Simulation summary

TlTmS2O8 (C2/m, monoclinic) by HSE (remark: 4f levels left out) => computed band gap 6.79 eV
MgCd5Se3Te3 (Pm) by GGA-PBEsol => computed band gap 0.47 eV
Pd3P2S8 (P-3m1, trigonal) by HSE => computed band gap 2.60 eV [experimental value: band gap = 2.12 eV]
ZnMnTiP3O12 (Cc, monoclinic) by HSE => computed band gap 2.81 eV
sodalite-type Al6Sr4O12Te by HSE => computed band gap 3.76 eV
Zn6AuRh5 (Immm, orthorhombic) by r²SCAN => computed band gap 0.00 eV
Bi2Au2Na3K (Pm, monoclinic) by r2SCAN+rVV10 => computed band gap 0.56 eV
Mg3CaO4 (Pmmm, orthorhombic) by r²SCAN => computed band gap 4.91 eV
Al2Cu3PdHf2 (P3m1, trigonal) by r²SCAN => computed band gap 0.00 eV
Zn3BeTe4 (I-42m) by r2SCAN0 => computed band gap 3.67 eV
ordered Cd0.75Hg0.25Se (Pm, monoclinic) by LDA => computed band gap 0.00 eV
Sn2NiY3 (Pnma, orthorhombic) by r²SCAN => computed band gap 0.00 eV
In2Ga5Sb7 (R3m) by r2SCAN0+SOC => computed band gap 0.97 eV
Cd6Ba11Sb12 (C2/m, monoclinic) by HSE => computed band gap 0.68 eV
hexagonal YAlO3 (P63/mmc) by r2SCAN+D3 => computed band gap 4.42 eV
PdSbAs2 (C2/m, monoclinic) by r²SCAN => computed band gap 0.00 eV
NaMg2AlS4 (I-42m) by HSE => computed band gap 4.47 eV
BaSr2Cu3O6 (P4/mmm) by HSE => computed band gap 0.00 eV
alpha-TeO2, +2% uniaxial strain along [001], other dimensions held by LDA => computed band gap 2.89 eV [experimental value: unstrained TeO2 (α, P41212): optical gap = 3.75 eV]
Ga2AlMo3Sb3 (Fmm2, orthorhombic), -2.4% biaxial strain in the (100) plane by HSE => computed band gap 0.00 eV
NiMo2W3 (Amm2, orthorhombic) by HSE => computed band gap 0.00 eV
CaC2N2Se2 (C2/c, monoclinic) by GW (G0W0@r2SCAN) => computed band gap 5.32 eV
ordered Sn0.5Ge0.5 (F-43m, cubic) by HSE => computed band gap 0.00 eV
WV2CsO8 (P-3m1, trigonal) by r2SCAN+U => computed band gap 0.00 eV